Simulation summary

Formula, Symmetry, measured, Theory, Result
Ti3MnCo2, "P4/mmm, #123", -, r2SCAN, energy above the convex hull 2 meV per atom; E_coh 4.78 eV atom⁻¹; density of states at the Fermi level 0.44 per eV per atom; γ_band 6.24 mJ/(mol K²); mass density 6.66 g/cc
V2Ni8As, C2/m, -, r2SCAN, energy above the convex hull 92 meV per atom; E_coh 4.63 eV atom⁻¹; density of states at the Fermi level 0.91 per eV per atom; γ_band 23.5 mJ/(mol K²); mass density 8.75 g/cc
YAl, Pbcm, YAl (Cmcm): density 3.921 g/cm³ (X-ray density), r2SCAN, energy above the convex hull 0.0 meV per atom; E_coh 4.34 eV atom⁻¹; density of states at the Fermi level 0.58 per eV per atom; γ_band 2.72 mJ/(mol K²); mass density 4.09 g/cc
V5Mn6Ge, "Cmmm, #65", -, r2SCAN, energy above the convex hull 0.0 meV per atom; E_coh 4.14 eV atom⁻¹; density of states at the Fermi level 0.39 per eV per atom; γ_band 10.9 mJ/(mol K²); mass density 6.74 g/cc
Ni3PdSi4, P21/m, -, r2SCAN, energy above the convex hull 32 meV per atom; E_coh 5.05 eV atom⁻¹; density of states at the Fermi level 0.27 per eV per atom; γ_band 5.12 mJ/(mol K²); mass density 6.48 g/cc
Sc5Sn2Ge2, Cmce, -, r2SCAN, energy above the convex hull 0.0 meV per atom; E_coh 4.66 eV atom⁻¹; density of states at the Fermi level 0.35 per eV per atom; γ_band 7.29 mJ/(mol K²); mass density 5.09 g/cc; E_form (SOC) -0.833 eV atom⁻¹
AmIrIn, "P-62m, #189", -, r2SCAN, energy above the convex hull 0.0 meV per atom; E_coh 4.53 eV atom⁻¹; density of states at the Fermi level 0.79 per eV per atom; γ_band 5.58 mJ/(mol K²); mass density 13.89 g/cc; E_form (SOC) -0.626 eV atom⁻¹
Ti2FeNiRh2Al2, "P-4m2, #115", -, r2SCAN, energy above the convex hull 13 meV per atom; E_coh 5.37 eV atom⁻¹; density of states at the Fermi level 0.47 per eV per atom; γ_band 8.88 mJ/(mol K²); mass density 7.35 g/cc
YCoGa, "C2/m, #12", -, r2SCAN, energy above the convex hull 94 meV per atom; E_coh 4.31 eV atom⁻¹; density of states at the Fermi level 0.59 per eV per atom; γ_band 4.20 mJ/(mol K²); mass density 6.41 g/cc
Sc4Zr5, "I4/mmm, #139", -, r2SCAN, energy above the convex hull 67 meV per atom; E_coh 4.90 eV atom⁻¹; density of states at the Fermi level 1.37 per eV per atom; γ_band 29.07 mJ/(mol K²); mass density 4.92 g/cc
Ba2LaPd9, "R-3m, #166", -, r2SCAN, energy above the convex hull 19 meV per atom; E_coh 4.34 eV atom⁻¹; density of states at the Fermi level 0.45 per eV per atom; γ_band 12.8 mJ/(mol K²); mass density 9.52 g/cc
AgGeSiP3, "Cm, #8", -, r2SCAN, energy above the convex hull 22 meV per atom; E_coh 3.68 eV atom⁻¹; density of states at the Fermi level 0.04 per eV per atom; γ_band 0.54 mJ/(mol K²); mass density 4.15 g/cc
Au2TiSn, "P4/mmm, #123", -, r2SCAN, energy above the convex hull 118 meV per atom; E_coh 3.95 eV atom⁻¹; density of states at the Fermi level 0.46 per eV per atom; γ_band 4.32 mJ/(mol K²); mass density 12.66 g/cc
Ta4Nb4Tc, I4/mmm, -, r2SCAN, energy above the convex hull 10 meV per atom; E_coh 7.23 eV atom⁻¹; density of states at the Fermi level 1.08 per eV per atom; γ_band 22.95 mJ/(mol K²); mass density 12.59 g/cc; E_form (SOC) -0.146 eV atom⁻¹
SrCoIn5, "P4/mmm, #123", -, r2SCAN, energy above the convex hull 89 meV per atom; E_coh 2.85 eV atom⁻¹; density of states at the Fermi level 0.36 per eV per atom; γ_band 5.95 mJ/(mol K²); mass density 7.16 g/cc
uranium dodecaboride (UB12), "Fm-3m, #225", "Sommerfeld coefficient 20 mJ/(mol K²), density 5.82 g/cm³ (face-centered cubic, X-ray density), formation enthalpy -433.2 kJ/mol (298 K)", r2SCAN, energy above the convex hull 0.0 meV per atom; E_coh 6.41 eV atom⁻¹; density of states at the Fermi level 0.24 per eV per atom; γ_band 7.4 mJ/(mol K²); mass density 5.91 g/cc; E_form (SOC) -0.287 eV atom⁻¹
La2TiZnSb2O2, "P-4m2, #115", -, r2SCAN, energy above the convex hull 95 meV per atom; E_coh 5.07 eV atom⁻¹; density of states at the Fermi level 0.42 per eV per atom; γ_band 7.84 mJ/(mol K²); mass density 6.37 g/cc; E_form (SOC) -1.971 eV atom⁻¹
Ca2Pt3CuGa4, "P-4m2, #115", -, r2SCAN, energy above the convex hull 13 meV per atom; E_coh 4.46 eV atom⁻¹; density of states at the Fermi level 0.46 per eV per atom; γ_band 10.8 mJ/(mol K²); mass density 9.03 g/cc; E_form (SOC) -0.794 eV atom⁻¹
NaEuB12, Fm-3m, -, r2SCAN, energy above the convex hull 0.0 meV per atom; E_coh 5.88 eV atom⁻¹; density of states at the Fermi level 0.13 per eV per atom; γ_band 4.2 mJ/(mol K²); mass density 3.55 g/cc
Ca6Zn16N, "Im-3m, #229", -, r2SCAN, energy above the convex hull 11 meV per atom; E_coh 2.12 eV atom⁻¹; density of states at the Fermi level 0.58 per eV per atom; γ_band 31.5 mJ/(mol K²); mass density 5.28 g/cc
Sr4Rh, "Cmmm, #65", -, r²SCAN+rVV10, energy above the convex hull 17 meV per atom; E_coh 2.85 eV atom⁻¹; density of states at the Fermi level 0.62 per eV per atom; γ_band 7.30 mJ/(mol K²); mass density 3.42 g/cc
Li4Rh2TlIn, "P-4m2, #115", -, r2SCAN, energy above the convex hull 9 meV per atom; E_coh 3.04 eV atom⁻¹; density of states at the Fermi level 0.34 per eV per atom; γ_band 6.40 mJ/(mol K²); mass density 7.35 g/cc; E_form (SOC) -0.341 eV atom⁻¹
Ho7Au2Te2, "C2/m, #12", -, r2SCAN, energy above the convex hull 0.0 meV per atom; density of states at the Fermi level 0.57 per eV per atom; γ_band 14.7 mJ/(mol K²); mass density 10.01 g/cc; total moment (4f moments not included) 1.02 μB per formula unit; E_form (SOC) -0.971 eV atom⁻¹
BaRhAg2In4, R-3m, -, r2SCAN, energy above the convex hull 96 meV per atom; E_coh 3.18 eV atom⁻¹; density of states at the Fermi level 0.35 per eV per atom; γ_band 6.56 mJ/(mol K²); mass density 7.80 g/cc
CaPt2SnSi, "P4/nmm, #129", -, r2SCAN, energy above the convex hull 0.0 meV per atom; E_coh 5.20 eV atom⁻¹; density of states at the Fermi level 0.40 per eV per atom; γ_band 4.75 mJ/(mol K²); mass density 9.80 g/cc; E_form (SOC) -0.903 eV atom⁻¹
BaCaLa2Rh, "P4/mmm, #123", -, r2SCAN, energy above the convex hull 61 meV per atom; E_coh 3.79 eV atom⁻¹; density of states at the Fermi level 0.87 per eV per atom; γ_band 10.30 mJ/(mol K²); mass density 4.80 g/cc
Ti2Ni-type Hf2Co, -, -, r2SCAN, energy above the convex hull 85 meV per atom; E_coh 6.01 eV atom⁻¹; density of states at the Fermi level 0.80 per eV per atom; γ_band 5.67 mJ/(mol K²); mass density 12.91 g/cc; E_form (SOC) -0.200 eV atom⁻¹
Sr5Sb3, "P6_3/mcm, #193", -, r²SCAN+rVV10, energy above the convex hull 0.0 meV per atom; E_coh 3.49 eV atom⁻¹; density of states at the Fermi level 0.04 per eV per atom; γ_band 0.72 mJ/(mol K²); mass density 4.60 g/cc; E_form (SOC) -1.224 eV atom⁻¹
Y5SbTe5, "C2/m, #12", -, r²SCAN+rVV10, energy above the convex hull 0.0 meV per atom; E_coh 5.00 eV atom⁻¹; density of states at the Fermi level 0.32 per eV per atom; γ_band 8.2 mJ/(mol K²); mass density 5.80 g/cc; E_form (SOC) -1.622 eV atom⁻¹
CaLa2Rh9, "R-3m, #166", -, r2SCAN, energy above the convex hull 28 meV per atom; E_coh 5.36 eV atom⁻¹; density of states at the Fermi level 1.01 per eV per atom; γ_band 28.6 mJ/(mol K²); mass density 9.64 g/cc
Ca4SiP, "P4/mmm, #123", -, r2SCAN, energy above the convex hull 17 meV per atom; E_coh 3.55 eV atom⁻¹; density of states at the Fermi level 0.42 per eV per atom; γ_band 5.88 mJ/(mol K²); mass density 2.14 g/cc
SiBiP, "P3m1, #156", -, r²SCAN+rVV10, energy above the convex hull 46 meV per atom; E_coh 3.71 eV atom⁻¹; density of states at the Fermi level 0.15 per eV per atom; γ_band 1.05 mJ/(mol K²); mass density 5.99 g/cc; E_form (SOC) -0.057 eV atom⁻¹